Task: give the experimental result for Pd3Sn (Pm-3m, Z = 1, 297 K, X-ray diffraction).
Answer: unit cell volume 62.47 Å³, or 15.62 Å³ per atom

Q: What unit cell volume has been measured for CdPo (F-43m, Z = 4)?
A: 296.1 Å³, or 37.01 Å³ per atom.

Q: What unit cell volume has been measured for BiCuSeO (ZrCuSiAs type, P4/nmm, Z = 2)?
A: 137.7 Å³, or 17.22 Å³ per atom.

Task: give the experimental result for Co2Al5 (Co2Al5 type, P63/mmc, 28 atoms per cell).
Answer: unit cell volume 387.7 Å³, or 13.85 Å³ per atom